Calculated properties

| formula | symmetry | case | lab value | theory | result |
|---|---|---|---|---|---|
| rhenium triiodide | #11 | W-for-Re substitution (7-fold site), substitution level 1/6 | - | r2SCAN+rVV10 | lattice constant a 8.827 angstrom; b-axis length 11.47 angstrom; c 9.268 angstrom; average distance from the dopant site to its 7 nearest neighbors 2.716 angstrom; relative change in mean atomic volume 0.145 % |
| half-Heusler SnPtTi | #216 | - | a = 6.16 Å (diffraction) | HSE06 | lattice constant a 6.165 angstrom |